[r2SCAN] Ba2HoTaO6 (space group I4/m): me* (∥ ab) = 0.84 m_0, electron effective mass along the c axis = 0.50 m_0
[r²SCAN+U] MnSO4 (space group Cmcm): E_hull = 0.0 meV per atom, mass density = 3.44 g/cc [expt.: density = 3.47 g/cm³ (α, X-ray density, from lattice constants)]
[HSE06] tetragonal MgCu2SiS4 (space group I-42m, tetragonal), (100) surface plane, 10.8 Å thick film: calculated lowest direct band-gap energy E_dir = 2.660 eV [expt.: bulk MgCu2SiS4 (Pmn21): band gap = 3.2 eV (powder, UV/Vis/NIR diffuse reflectance)]
[r2SCAN] orthorhombic MnScGaS4 (space group Pnma, orthorhombic): electron DOS effective mass = 1.3 m_0, effective density of states for electrons at T = 300 K = 3.5e+19 cm^-3, E(next same-spin CB) − E(lowest CB) = 0.15 eV, effective mass of holes = 1.9 m_0, density of states effective mass of holes = 2.3 m_0, valence band effective density of states Nv at 300 K = 8.5e+19 cm^-3
[a dielectric-dependent hybrid+SOC] β-Ga2O3/β-AlGaO3 heterojunction on a (−201) β-Al0.75Ga1.25O3 substrate (remark: this method failed a lab check: barrier for holes): band offset VBM(β-Ga2O3) − VBM(β-AlGaO3) = 0.206 eV
[r2SCAN] orthorhombic Ba2Ag2ZnO2Se2 (space group Cmce, orthorhombic) (remark: has imaginary modes; without LO-TO splitting): top zone-centre optical mode = 596 cm^-1
[r2SCAN] ZnAlAsSe (space group R3m): mass density = 4.49 g/cc, energy above the convex hull of competing phases = 1 meV per atom, cohesive energy per atom = 3.35 eV/atom
[r2SCAN] hexagonal BaEu6H2Si3B6O26 (space group P6mm, hexagonal) (remark: has imaginary modes; without LO-TO splitting): top zone-centre optical mode = 3648 cm^-1
[r2SCAN] tetragonal Y2ScMgC (space group P4/mmm, tetragonal): ΔEf = -0.33 eV/atom
[r2SCAN] trigonal Gd3Ga5O12 (space group P-3m1, trigonal): bulk modulus = 181 GPa [expt.: Gd3Ga5O12 (garnet, Ia-3d): bulk modulus = 172 GPa (single crystal, 298 K, from single-crystal stiffnesses)]
[r2SCAN] tetragonal LaY2AlO (space group P4/mmm, tetragonal): real part of the dielectric function at 633 nm = -8.6, dielectric loss factor ε″ at 633 nm wavelength = 21
[r2SCAN] Cu6Zn3Ge (space group P21/m): V/N = 12.5 Å^3/atom
[r²SCAN+rVV10] orthorhombic Ge2SSe (space group Pmn2_1, orthorhombic), biaxial ε∥ = +0.8%, (010) plane (remark: doubtful): hole effective mass (harmonic mean over directions) = 2.483 m_0
[r²SCAN+SOC] beta-GaO(OH), holes: maximum PF/τ at 300 K = 19 ×10¹⁰ W/(m K² s), maximum PF/τ at 600 K = 38 ×10¹⁰ W/(m K² s), maximum PF/τ at 900 K = 54 ×10¹⁰ W/(m K² s)
[r²SCAN+rVV10] orthorhombic Fe3Ga2Si4 (space group Cmcm, orthorhombic), at the lattice parameters of Fe3Al2Si4: density of states N(E) averaged over approximately EF ± 0.4 eV = 0.278 states/eV per atom
[r²SCAN+U] triclinic Cu2FeSbO6 (space group P1, triclinic): avg. spin mag. moment per Fe (own + induced) = 5 μB
[r²SCAN+U] monoclinic LiVCl3 (space group C2/m, monoclinic): avg. spin mag. moment per V (own + induced) = 3 μB
[r2SCAN] tetragonal GdScGe (space group I4/mmm, tetragonal): unscreened intraband plasma energy = 2.23 eV, minimum Drude plasma frequency over polarization directions = 1.47 eV, position of the lowest plasmon resonance = 14.56 eV, solar-weighted absorptance of an optically thick sample = 54 %, visible transmittance T_vis at a film thickness of 10 nm = 28 %, hyperbolic bandwidth = 0.00 eV
[r²SCAN+U] trigonal CoAs2O6 (space group P-31m, trigonal), neutral V_Co, Co-rich limit: ΔEf = 6.40 eV
[PBEsol] tetragonal YLuV2Se8 (space group I-4, tetragonal), biaxial ε∥ = +1.5%, (001) plane: strain-induced change in total energy = 3.071 meV per atom, direction-averaged in-plane stress σip (positive for tension) = 1.362 GPa
[r²SCAN+U+rVV10] trigonal NaCuNpCl6 (space group P-31c, trigonal): occupied Cl 3p band center relative to the valence band maximum = -3.10 eV
[HSE06] trigonal BaMg2Sb2 (space group P-3m1, trigonal): calculated direct band gap = 2.11 eV
[HSE06] NaCl-type SmBi: S (undoped, τ ∝ 1/DOS, 300 K) = 0 μV/K, S (undoped, τ ∝ 1/DOS, 600 K) = 0 μV/K, S (undoped, τ ∝ 1/DOS, 900 K) = 0 μV/K
[HSE06] Sr2CaBN3 (space group P4/mmm), Nd on Ca's site (remark: 4f levels left out): (0/+) level relative to the valence band maximum = 1.70 eV, (0/+) level's depth below the conduction band minimum = 0.00 eV
[HSE06] 1:2 ordered perovskite Ba3MgTa2O9: calculated direct band gap = 5.11 eV, calculated E_gap with SO coupling = 4.86 eV, mass density = 7.64 g/cc, energy above the convex hull of competing phases = -59 meV per atom [expt.: density = 7.636 g/cm³ (1:2 ordered hexagonal perovskite, theoretical density from lattice parameters)]
[r2SCAN] monoclinic Na2Sc2TiS6 (space group C2/m, monoclinic): electron m* (∥ a) = 1.1 m_0, effective mass of electrons along the crystallographic b axis = 1.2 m_0, electron effective mass perpendicular to the ab plane = 3.1 m_0
[r²SCAN+rVV10 with HSE06 band edges] orthorhombic CaAg(010)/cubic Mg2Sn(111) Schottky contact (remark: this method failed a lab check: a barrier's change between two metals on one substrate): n-SBH = -0.0558 eV, p-SBH = 0.0968 eV
[B3LYP] InTaO4 (space group F-43m) (remark: without LO-TO splitting): top zone-centre optical mode = 1010 cm^-1 [expt.: InTaO4 (P2/c): highest zone-centre phonon = 829 cm⁻¹ (powder, Raman scattering)]
[r²SCAN+rVV10] tetragonal LaPdBi2 (space group P4/nmm, tetragonal): average interband ε₂ between 800 and 2500 nm = 34
[r2SCAN] tetragonal TaO2 (space group I4_1/a, tetragonal): mass density = 10.07 g/cc, energy above the convex hull of competing phases = 43 meV per atom, cohesive energy per atom = 7.36 eV/atom [expt.: TaO2 (phase not stated): density = 10 g/cm³ (tetragonal)]
[r²SCAN+rVV10] monoclinic AlGa3N4(010) [wurtzite (11-20)] with a tetragonal XeIF7(001) overlayer: work of interfacial separation = 0.190 J/m2, minimum interfacial distance = 1.92 Å, interface dipole potential = 0.230 eV
[r2SCAN] orthorhombic Ag2SO4: first moment of the normalized silver partial phonon density of states = 80 cm^-1, first moment of the normalized sulfur partial phonon density of states = 650 cm^-1, first moment of the normalized oxygen partial phonon density of states = 472 cm^-1